DFT results

r2SCAN meta-GGA run on AgCuHgSnS4 [I-4] finished: √⟨u²⟩ per Cartesian component for Ag at 0 K = 0.056 Å, √⟨u²⟩ per Cartesian component for Cu at 0 K = 0.055 Å, √⟨u²⟩ per Cartesian component for Hg at 0 K = 0.046 Å, √⟨u²⟩ per Cartesian component for Sn at 0 K = 0.040 Å, √⟨u²⟩ per Cartesian component for S at 0 K = 0.053 Å
r2SCAN meta-GGA run on zirconia (ZrO₂) [Pca2₁], biaxial ε∥ = +3%, (010) plane finished: average in-plane stress (tensile positive) = 9.032 GPa
r2SCAN+U run on AuCoO₂ [R-3m] finished: √⟨u²⟩ per Cartesian component for Co at 0 K = 0.032 Å, √⟨u²⟩ per Cartesian component for Au at 0 K = 0.029 Å, √⟨u²⟩ per Cartesian component for O at 0 K = 0.047 Å
r2SCAN meta-GGA run on ScAgO₂ [P6₃/mmc] finished: lattice contribution to the thermal conductivity along a at 300 K (Boltzmann transport, r2SCAN functional) = 20.81 W/m·K, r2SCAN lattice thermal conductivity κL in the b direction at 300 K from the phonon Boltzmann equation = 20.81 W/m·K, lattice thermal conductivity along the c axis at 300 K (BTE, r2SCAN) = 34.96 W/m·K, cutoff MFP giving half of the total lattice thermal conductivity at 300 K by the BTE with the r2SCAN meta-GGA = 59.2 nm, lattice contribution to the thermal conductivity at 300 K (directional average, single isotope per element, r2SCAN + BTE) = 25.67 W/m·K, four-phonon contribution to the total scattering rate of heat-carrying phonons at 300 K (BTE, r2SCAN) = 12.7 %
r2SCAN meta-GGA run on Co₃Ca₂As₄ [P-4m2] finished: total magnetic moment per atom = 0.3 μ_B/atom
r2SCAN+rVV10 run on amorphous lanthanum aluminum hafnium yttrium oxynitride (Al/(La+Al+Hf+Y) = 0.19, Hf/(La+Al+Hf+Y) = 0.09, Y/(La+Al+Hf+Y) = 0.09, N/(N+O) = 0.32) (remark: a learned potential made the glass) finished: Cahill-Pohl minimum thermal conductivity at 300 K = 0.73 W/m·K, κ_min (Cahill-Pohl, high-T limit) = 0.79 W/m·K, longitudinal sound velocity = 4.55 km/s, vT = 2.27 km/s
r2SCAN meta-GGA run on Sr₂AgB₂O₆ [C2/m] finished: Vzz at the B nucleus = 2.68 ×10²¹ V/m², η of the EFG at B = 0.31, B NQCC (absolute value) = 2.63 MHz, highest pure quadrupole resonance frequency of boron = 1.33 MHz
r2SCAN meta-GGA run on Ca₁₀P₆O₂₄S [P-3], temperature: 300 K finished: frequency below which phonons contribute 50% of κL = 77 cm-1, frequency below which phonons contribute 90% of κL = 237 cm-1
r2SCAN+rVV10 run on RaH₂Br₄ [Fdd2] finished: E above hull = 54 meV per atom, cohesive energy = 2.93 eV/atom, D_calc = 4.74 g/cm3, SOC-corrected formation energy = -1.168 eV/atom
r2SCAN+rVV10 run on AlGa₃SbAs₃ [Pm] finished: ΔEf = -0.4 eV/atom
a hybrid's calculation of manganese's light (HSE06 ΔSCF on r2SCAN+U's structure, scaled to measurement) run on alpha-calcium pentafluoroaluminate finished: emission energy Eem of Mn²⁺ = 2.438 eV
PET-OMat-S (machine-learned potential) run on Sb2GaP3 [R3] (remark: without LO-TO splitting) finished: ω_max(Γ) = 277 cm-1